Computed values

When trigonal BAlPSb (space group P3m1, trigonal) is calculated with PET-OMAD-S (machine-learned potential), the c44 is 33.65 GPa, the Voigt-Reuss-Hill Poisson ratio ν_VRH is 0.264, the empirical Vickers hardness estimate is 7.369 GPa, the polycrystalline longitudinal sound velocity is 6.079 km/s, the polycrystalline transverse sound velocity is 3.441 km/s and the elastic Debye temperature θD is 425.6 K. We ran PET-OMat-S (machine-learned potential) on ceria (cerium(IV) oxide) (space group Fm-3m, cubic) and found that its volume is 13.6 Å3/atom. When it is measured, the volume is 13.18 Å³/atom (298 K, diffraction). When BaOs4Bi12 (space group Im-3) is calculated with r2SCAN meta-GGA, the theoretical density is 12.06 g/cm³, the energy relative to competing phases is 259 meV per atom, the atomisation energy per atom is 3.52 eV/atom and the total density of states (TDOS) at EF is 0.85 per eV per atom. When cubic Ho4OsZn3 (space group Im-3m, cubic) (compare: mixture) is calculated with DFT (PBEsol) (remark: 4f levels left out), the volume calculated with the PBEsol functional is 20.22 Å3/atom and the PBEsol formation energy is -0.321 eV/atom. When LaP3O9 (space group C2221) is calculated with r2SCAN meta-GGA, the theoretical density is 3.42 g/cm³, the energy relative to competing phases is -10 meV per atom and the atomisation energy per atom is 5.78 eV/atom. In experiments on LaP3O9 (amorphous), the density is 3.26 g/cm³ (melt-quenched glass). When rhombohedral TiWMoC2 (space group R3m, rhombohedral) is calculated with r2SCAN meta-GGA, the ρ × λ parallel to the c axis is 8.369 10⁻¹⁶ Ω m². We ran r2SCAN meta-GGA on Y2Pd2In (space group P4/mbm) and found that its E_form is -0.92 eV/atom. When monoclinic Li3CuB4C4 (space group P2/m, monoclinic) (uniaxial strain ∥ [001]: -1.5%) is calculated with DFT (PBEsol), the volume is 7.6 Å3/atom. We ran DFT (PBEsol) on SrLaSe2 (space group P4/nmm) and found that its bulk resistivity at room temperature is 40.8 micro-ohm cm. We ran r2SCAN meta-GGA on tetragonal Ba3Sb (space group I4/mmm, tetragonal) and found that its E_form is -0.80 eV/atom. We ran r²SCAN, quasi-harmonic to first order on tetragonal SrAg4Cd2 (space group I4/mmm, tetragonal) and found that its r²SCAN orientation-averaged coefficient of linear thermal expansion at 300 K is 23.0 10⁻⁶/K, its r2SCAN-calculated mean Grüneisen constant at 300 K is 2.34 and its r2SCAN thermal pressure coefficient at 300 K is 4.48 MPa/K. We ran DFT (PBEsol) on rock-salt BaS (space group Fm-3m) (+2% biaxial strain in the (001) plane, other dimensions held) and found that its mean nearest-neighbour distance is 3.171 angstrom, its minimum distance from S to its nearest neighbors is 3.171 angstrom and its maximum first-shell bond length around sulfur is 3.234 angstrom.